Formula  Space group  System  experiment  Theory  B0 [GPa]
monoclinic copper oxyselenite  -  -  Cu2O(SeO3) (cubic, P213): bulk modulus 74.8 GPa (quoted from earlier high-pressure experiment)  r2SCAN  60
orthorhombic NiLi₂Sr  Cmcm  in the SrLi₂Pd lattice  -  PET-OMat-S (machine-learned potential)  19
tetragonal Al₃Cr₄Nb  P4/mmm  -  -  rVV10  140
orthorhombic Au₂CaBaAs₂  Pnnm  -  -  r2SCAN+rVV10  64
SrCaMg2Sn2  P3m1  -  -  r2SCAN  39
trigonal GaGeSe₃  P3̄1m  -  -  r2SCAN+rVV10  36
tetragonal Al₂BeSiO₆  I4₁/amd  -  -  r2SCAN  221
HfCo4Ir  F-43m  -  -  r2SCAN  221
PdCuAl2  P4/mmm  -  -  PBEsol  153
rhombohedral ZnCdTeS  R3m  -  -  r2SCAN+rVV10  57
FeNiGa  F-43m  -  -  r2SCAN  139
orthorhombic Al₂SeS  Pmn2₁  -  -  PBEsol  31
tetragonal Pd₃MgCa₂Ge₄  P4̄m2  -  -  r2SCAN  86
monoclinic Nb₂TiC  C2/m  -  -  r2SCAN  170
cubic Ga₄Cr  Im3̄m  -  -  r2SCAN  101
hexagonal diindium tritelluride (In₂Te₃)  P6₁  -  -  r2SCAN+rVV10  24
Nb2WMo  P4/mmm  -  -  r2SCAN  236
hexagonal Re₅B₇  P6̄m2  non-spin-polarized  -  r2SCAN  360
orthorhombic GaSc₂S  Cmcm  -  -  r2SCAN+rVV10  96
orthorhombic titanium sesquioxide (Ti₂O₃)  Immm  -  Ti2O3 (R-3c): bulk modulus 208 GPa  r2SCAN+U  186
tetragonal NiRaC₂  P4/nmm  -  -  r2SCAN  59
tetragonal InRhTiMg  P4mm  -  -  r2SCAN  91
orthorhombic Ag₅IrSc₆  Immm  -  -  r2SCAN  98
monoclinic Pd₁₅Ni₆Tc₂₃  Pm  -  -  r2SCAN  254